DFT results

Formula, Symmetry, System, experiment, Method, Computed VBM–CBM gap [eV]
GaTaO₄, "Cmmm, No. 65", +1% uniaxial strain along [100], "unstrained GaTaO4 (P2/c): band gap 4.61 eV (powder, diffuse reflectance)", DD-r2SCANH, 4.11